Calculated properties

Mg$_{4}$Al$_{3}$ (P6$_{3}$/m)
functional: r²SCAN
formation energy relative to the convex hull: 59 meV per atom
E$_{coh}$ per atom: 2.48 eV atom⁻¹
total DOS at the Fermi energy: 0.45 per eV per atom
γ$_{bare}$: 7.42 mJ/(mol K²)
D$_{calc}$: 2.18 g/cm3
experimental value: Mg4Al3 (phase not stated): density = 2.15 g/cm³

SrCaSn (Pnma)
functional: r²SCAN
equilibrium volume at 300 K: 35.52 Å³ per atom
mass density at 300 K: 3.84 g/cm3
static bulk modulus B$_{0}$: 32 GPa
volumetric elastic modulus at 0 K: 32 GPa
volumetric elastic modulus at 300 K: 30 GPa
heat capacity at constant pressure (T = 300 K): 74.1 J/(mol K)
experimental value: volume = 35.12 Å³/atom (diffraction)